Computed values

Compound  Space group  Theory  Remark  Average volume per atom [Å3/atom]  measured
Ba4InSb4  No. 137  r2SCAN+rVV10  -  40.9  -
CsI3Sn  No. 62  HSEsol  it relaxed far from the starting structure  45.2  volume = 43.59 Å³/atom (300 K, diffraction)
Ga2ScY2  No. 127  r2SCAN meta-GGA  -  23.8  -
PdSb2Y5  No. 62  r2SCAN+rVV10  -  27.1  -